Simulation summary

monoclinic tungsten trioxide (P2₁/c, No. 14) | hybrid DFT (HSE06) | volume: 13.8 Å³/atom [experimental value: volume 13.22 Å³/atom (diffraction)]
CdFeSnO₄ (Imma, No. 74) | r2SCAN+U | mean Bader charge (Cd): 1.28 e | mean Bader charge (Fe): 1.46 e | mean Bader charge (Sn): 2.51 e | mean Bader charge (O): -1.32 e
HfTiIr2Sb2 (Pm) | r2SCAN shifted to the HSE06 gap | refractive index at 589 nm (perpendicular to the ab plane): 4.32 | refractive index at 589 nm (along b): 4.35 | refractive index at 589 nm (along a): 4.35
In2GeS4 (Pnma) | DFT (r2SCAN) | highest phonon frequency: 342 cm-1 | mean phonon frequency: 185 cm-1 | Debye temperature of the mean phonon frequency: 355 K | widest phonon gap: 13 cm-1 | zero point energy: 34.4 meV/atom | isochoric specific heat at 298 K: 0.374 J/(g K)
La₂Ga₂Sn (P4/mbm, No. 127) | DFT (r2SCAN) | interband ε2 (0.5 eV): 56 | interband ε2 (0.75 eV): 45 | interband ε2 (1 eV): 50 | interband ε2 (1.25 eV): 36 | interband ε2 (1.5 eV): 28 | interband ε2 (2 eV): 26
Au₅Al₂ (C2/c, No. 15) | DFT (r2SCAN) | permittivity at 633 nm (ε1): -17 | permittivity at 633 nm (ε2): 16
Re3S3SeTe2 (Cm) | rev-vdW-DF2 | formation energy: -0.19 eV/atom
HfTaGaC (P6₃mc, No. 186) | DFT (r2SCAN) | density: 12.18 g/cm³ | energy above competing phases: 14 meV/atom | cohesive energy: 6.93 eV/atom | states at Fermi level: 0.25 per eV per atom
Cd₂SiO₄ (cadmium orthosilicate) (Pnma, No. 62), (011) face | DFT (r2SCAN) | surface energy: 0.71 J/m2
PbGaO(BO₃) (Pnma, No. 62), (101) face | DFT (r2SCAN) | surface energy: 0.71 J/m2
Fe₃Al₂Si₄ (Cmcm, No. 63) | DFT (r2SCAN) | mean phonon frequency (Fe): 264 cm-1 | mean phonon frequency (Al): 310 cm-1 | mean phonon frequency (Si): 329 cm-1
LiHoO₂ (P2₁/c, No. 14) | DFT (r2SCAN) | electron mass (at 8° from [10−1]): 0.38 m_e | electron mass (along b): 0.52 m_e | electron mass (at 9° from [101]): 0.54 m_e